Simulation summary

r²SCAN+rVV10 with dielectric-dependent hybrid r²SCAN band edges run on film of Ge(100) (Fd-3m) on MgSiAs2(001) (I-42d), lattice match 2 (remark: this method missed its lab check) finished: VBO (Ge relative to MgSiAs2) = 1.59 eV, CBO (Ge relative to MgSiAs2) = 0.22 eV
DFT (LDA) run on FeB-type YPt (space group Pnma) finished: heat of formation = -1.26 eV per atom [observed: formation enthalpy -208 kJ/mol (powder, direct synthesis calorimetry at 1473 K)]
the RPA on the spins' coupling (on r²SCAN+U's orbitals) run on La2Co2O3Te2 (space group #139) finished: RPA energy gain of ferromagnetic over antiparallel alignment = -28 meV per magnetic atom
DFT-r2SCAN run on Ta4W3 (space group #139) finished: orbital-resolved DOS at EF for Ta 5d (eV⁻¹ per Ta atom) = 0.72, orbital-resolved DOS at EF for W 5d (eV⁻¹ per W atom) = 0.64
DFT-PBEsol run on Zn4Se2STe (space group #8) finished: incompressibility = 62 GPa
PET-MAD-S 1.6 (machine-learned potential) run on ZrSi3C4 (space group #115) (remark: without LO-TO splitting) finished: highest optical phonon frequency at Γ = 855 1/cm
r²SCAN+U run on InGaVF6(0001) surface (space group #149), terminated by half a layer of In over 3 F finished: vertical relaxation of surface indium (negative towards the centre of the slab) = -0.42 Å
r²SCAN+rVV10 run on Y4IrCl5 (space group C2/m) finished: nearest-neighbour Y–Ir distance = 2.66 Å, nearest-neighbour Y–Cl distance = 2.74 Å
DFT-r2SCAN run on RbNaNiAs2 (space group #63) finished: bandgap pressure coefficient αP = -24.3 meV/GPa, calculated dE_g/d ln V = 0.69 eV, calculated direct-gap volume deformation potential aV = 0.36 eV, K = 28.5 GPa
DFT-r2SCAN run on AgAuF4(100) surface (space group #140), terminated by 2 F over AgAu finished: specific surface energy = 0.25 J/m2
DFT-r2SCAN run on Au5Zn3 (space group #123), at 20 GPa finished: DOS within ~0.2 eV of EF = 0.211 states/eV per atom
DFT-r2SCAN run on MgS (space group #59) finished: energy above the convex hull = 103 meV/atom, crystal binding energy relative to isolated atoms = 3.91 eV per atom, density = 1.92 g/cm^3 [observed: MgS (Fm-3m): cohesive energy 4 eV per atom (from formation heats); MgS (NaCl type, Fm-3m): density 2.66 g/cm³]
DFT-HSE06 run on Cd2Zn4S3Se3 (space group #156) finished: calculated lowest direct band-gap energy E_dir = 1.736 eV
DFT (LDA) run on Cu2GaAlSeS3 (space group #1) finished: calculated lowest direct band-gap energy E_dir = 0.993 eV
r²SCAN+U run on BaMn2(PO4)2 (space group #148), at T = 600 K finished: third- to second-order force ratio F3/F2 in percent at classical thermal displacements = 20, % of heat-carrying phonon scattering from 4ph processes = 22, coherence contribution to lattice thermal conductivity in percent = 31
r²SCAN + spin-orbit coupling run on C13H24ClNO (space group #2) finished: energy separation of the spin-split valence bands = 0.00 meV, k-linear spin-splitting coefficient of the valence band = 0.00 eV Å, CB spin splitting = 0.00 meV, linear spin-splitting coefficient of the conduction band = 0.00 eV Å
DFT-r2SCAN run on BaCu2Se3 (space group #11) finished: average Bader volume of Ba = 26.9 Å^3, average Bader volume of Cu = 14.0 Å^3, average Bader volume of Se = 29.3 Å^3
DFT-r2SCAN run on Fe2PdSe4 (space group #12) finished: maximum integrated spin magnetization within an atomic sphere = 3.29 μ_B
DFT-r2SCAN run on Sc2MoMn6 (space group #141) finished: maximum magnetic moment on an individual atom = 3.35 μ_B, saturation magnetisation μ_0M_s = 0.00 T, magnitude of the spin polarization at the Fermi level = 0.00 %
DFT-r2SCAN run on Sr3Sn5 (space group Cmcm) finished: CIELAB lightness L* = 80, colour parameter a* = -4, b* value = 1, C* value in CIELAB color space = 4
rVV10 run on A15 Nb3Ge finished: heat of formation = -0.23 eV per atom
BEEF-vdW run on Cd2Zn2SeTe3 (space group P-4m2) finished: lowest ω_opt(Γ) (< 0 if imaginary) = 28.71 1/cm
DFT-r2SCAN run on TiAgIn (space group Cmcm) finished: minimum Ti–Ti interatomic distance = 2.86 Å, nearest-neighbour Ag–In distance = 2.87 Å
DFT-r2SCAN run on BaCaRu2Si2 (space group #99) finished: stiffness coefficient c11 = 150 GPa, stiffness coefficient c12 = 46.1 GPa, stiffness coefficient c13 = 21.0 GPa, stiffness coefficient c33 = 18.9 GPa, stiffness coefficient c44 = 20.5 GPa, stiffness coefficient c66 = 76.1 GPa